[DFT-PBEsol] chalcopyrite MgN2Si [#122], at 20 GPa: volume = 10 Å³/atom
[r2SCAN+rVV10] monoclinic O4Sc2Sn [#14]: volume = 14 Å³/atom
[DFT-PBEsol] cubic GeMnMoV [#216] (remark: not the ground state): volume = 13 Å³/atom
[r2SCAN+D3(BJ)+SOC] ScIn3AlN5 [Imm2]: volume = 14 Å³/atom
[SG4] triclinic La2O6ScY [#1]: volume = 15 Å³/atom
[DFT (r2SCAN)] orthorhombic Ru5Ta3 [#65]: volume = 15 Å³/atom
[SG4] Na2TlPS4 [I-42m]: volume = 24 Å³/atom
[revPBE0] orthorhombic K2O4U [#65]: volume = 22 Å³/atom; vs lab value: K2O4U (I4/mmm): volume = 17.62 Å³/atom (diffraction)
[DFT-PBEsol] SrCaPtAu [F-43m]: volume = 23 Å³/atom
[DFT (r2SCAN)] alabandite (MnS): volume = 17 Å³/atom; vs lab value: volume = 17.82 Å³/atom (diffraction)
[DFT-PBEsol] ZnS [P63mc], +3% biaxial strain in the (0001) plane: volume = 20 Å³/atom; vs lab value: unstrained ZnS (16-layer polytype, P63mc): volume = 19.78 Å³/atom (diffraction)
[DFT (r2SCAN)] cubic GeHfPd [#216]: volume = 19 Å³/atom
[MEAM (force field)] alpha-Cr, +1% biaxial strain in the (001) plane: volume = 12 Å³/atom; vs lab value: unstrained Cr (Im-3m): volume = 11.99 Å³/atom (diffraction)
[DFT (r2SCAN)] monoclinic C6Nb5Zr [#12]: volume = 12 Å³/atom
[DFT (r2SCAN)] Zr2Ta3Re [P63/mmc]: volume = 20 Å³/atom
[r2SCAN+U] rhombohedral CaLa2O6V [#148]: volume = 13 Å³/atom
[B3PW91] tetragonal AlCuS4Zn2 [#82]: volume = 19 Å³/atom
[r2SCAN+D3(BJ)-ATM] trigonal BeCd3Te4 [#156]: volume = 32 Å³/atom
[r2SCAN+rVV10] hexagonal Er5Ga3 [#193]: volume = 25 Å³/atom; vs lab value: volume = 24.96 Å³/atom (diffraction)
[DFT (r2SCAN)] tetragonal SeSiY2 [#141]: volume = 25 Å³/atom
[DFT (r2SCAN)] tetragonal Sc4ZnZr [#123]: volume = 23 Å³/atom
[DFT (r2SCAN)] orthorhombic Cl2O5Sr3W [#63]: volume = 18 Å³/atom
[DFT (r2SCAN)] anti-B-sesquioxide-type Mg3N2: volume = 11 Å³/atom
[DFT (r2SCAN)] Sc2ZrPt2 [P4/mbm]: volume = 20 Å³/atom